First-principles data

- LiNbO3-type MgSiO3: r²SCAN volume 8.4 Å3/atom [expt.: MgSiO3 (Pbca): volume 10.39 Å³/atom (diffraction)]
- GaPt2Ni4Te2 (#107): r²SCAN volume 15.8 Å3/atom
- Sr3Pd3CdAs4 (Pmmm): r²SCAN volume 22.4 Å3/atom
- RuRhGaGe2 (P-4c2): r²SCAN volume 15.4 Å3/atom